Calculated properties

## ordered In₂.₅Ga₀.₅S₄ (space group I4̄), -2% uniaxial deformation along [110]
PET-OMAD-S (machine-learned potential) results
remark: doubtful: this method may have relaxed the cell to another structure than the given one; without LO-TO splitting
highest Γ-point phonon frequency: 326 cm⁻¹

## Y₂NiPdO₆ (space group P2₁/c)
r2SCAN+U results
remark: without LO-TO splitting
highest Γ-point phonon frequency: 599 cm⁻¹

## wurtzite CdTe (space group P6₃mc), H interstitial (Hᵢ), in the growth limit that most favours this defect
r2SCAN+rVV10 with HSE06 band edges results
energy of defect formation with the Fermi level at the gap centre: 1.92 eV

## Mg₃MnTe₄ (space group P4̄m2)
r2SCAN+rVV10 results
bulk modulus divided by modulus of rigidity: 3.08
longitudinal wave velocity: 3.74 km s⁻¹
speed of sound (transverse waves): 1.78 km s⁻¹
v_m: 2.00 km s⁻¹
θ_D: 186 K
minimum phonon thermal conductivity: 0.40 W m-1 K-1

## Pt5Ag3 (space group C2/m)
r2SCAN results
Pt 5d orbital occupancy per atom: 9.0
Pt 5d-band center vs. E_F (occupied states): -2.92 eV
Ag 4d orbital occupancy per atom: 9.8
Ag 4d-band center vs. E_F (occupied states): -4.39 eV

## Cs₂MnV₂O₆Cl₂ (space group Cmm2)
HSE06 results
computed energy band gap: 3.22 eV

## Mg₂HfIr₂Au (space group P4/mmm)
PBEsol results
incompressibility: 135 GPa

## amorphous Ti₀.₇₃Bi₀.₂₇O₁.₈₇
r2SCAN+rVV10 results
remark: a learned potential made the glass
Born effective charge averaged over Bi atoms: 4.61 e
Born effective charge averaged over O atoms: -2.71 e
Born effective charge averaged over Ti atoms: 5.22 e

## Ni₃TeO₆ (space group R3)
HSE06+D3 results
remark: D3 may have made this false; in its own antiferromagnetic order
net magnetic moment μ: 0.00 μB per atom

## NbRuCo, slab cut parallel to the (112̄0) plane, ~8 Å thick, outermost Co replaced by Ni
PBEsol results
average nearest-neighbor distance ⟨d_NN⟩: 2.461 Å
geometric thickness (center to center of the outermost atoms): 6.346 Å
distance from a substituted site to the nearest host atom in the film: 2.412 Å

## W₂OF₈ (space group P1)
r2SCAN+U+rVV10 and HSE06 results
highest thickness-shear piezoelectric coupling K²: 1.1 %
maximum effective transverse piezoelectric coefficient e_31,f: 0.13 C/m²
(e_31,f²/ε)_max: 0.24 GPa

## Ba₂Si₃O₈ (space group P2₁/c)
r2SCAN0, of the electrons alone, at long wavelengths results
Δn: 0.023
refraction index: 1.593
measured: refractive index = 1.617 (powder, at 656 nm, least principal value, immersion)

## TeSe₂ (space group R3̄m), Sb substituting for Te (Sb_Te)
r2SCAN+rVV10 with HSE06 band edges results
remark: further charges may be stable
(1+/1−) thermodynamic transition level above the valence band edge: 0.25 eV
(1+/1−) thermodynamic transition level below the conduction band edge: 0.15 eV

## Ti₃RuO₈ (space group Immm)
HSE06 results
computed smallest direct gap: 1.86 eV

## Rb₃Pb₂CuCl₉ (space group P3̄m1)
r2SCAN+rVV10 results
magnitude of the Cu spin magnetic moment with spin-orbit coupling: 0.43 μ_B

## InVMo₂O₈ (space group P3̄m1)
HSE06 results
computed smallest direct gap: 2.75 eV

## TaV(PO₄)₃ (space group R3c)
r2SCAN+U results
unsigned quadrupole coupling constant (QCC) of V: 14.0 MHz
highest ν_NQR(V): 3.00 MHz
main component V_zz of the EFG tensor at P: -2.09 ×10²¹ V/m²
asymmetry parameter η of the P EFG tensor: 0.25

## Cs4Sc6CCl13 (space group I41/amd)
r2SCAN+rVV10 results
Cl 3p orbital occupancy per atom: 5.6
Cl 3p-band center vs. E_F (occupied states): -6.04 eV

## C₁₅H₁₀F₃NO₂ (space group P2₁)
r2SCAN+rVV10 results
computed smallest direct gap: 3.02 eV

## C₁₅H₁₁Br₂CuN₂O (space group P1̄)
r2SCAN+rVV10 results
N 2p orbital occupancy per atom: 3.2
N 2p-band center vs. VBM (occupied states): -6.32 eV
H 1s orbital occupancy per atom: 0.7
H 1s-band center vs. VBM (occupied states): -6.78 eV
Cu 3d orbital occupancy per atom: 9.7
Cu 3d-band center vs. VBM (occupied states): -1.28 eV

## IrNi (space group Pmmn)
AM05 results
minimum optical phonon frequency ω_min at the Γ point (imaginary modes negative): 140.6 cm⁻¹

## MoIr₂Co (space group Ama2)
r2SCAN results
electronic density of states near the Fermi level (within about 0.4 eV): 0.783 states/eV per atom

## NaLi₄TaO₅ (space group C2/m)
r2SCAN results
hole effective mass along a direction 25° from [101]: 1.4 m₀
b-axis hole effective mass: 1.5 m₀
hole effective mass along a direction 3° from [101̄]: 12 m₀

## Sr₂RhPdBi₂ (space group Ibam)
r2SCAN+rVV10 results
orbital-resolved DOS at E_F for Sr 4d (eV⁻¹ per Sr atom): 0.48
orbital-resolved DOS at E_F for Rh 4d (eV⁻¹ per Rh atom): 1.24
orbital-resolved DOS at E_F for Pd 4d (eV⁻¹ per Pd atom): 0.51
orbital-resolved DOS at E_F for Bi 6s (eV⁻¹ per Bi atom): 0.057
orbital-resolved DOS at E_F for Bi 6p (eV⁻¹ per Bi atom): 0.73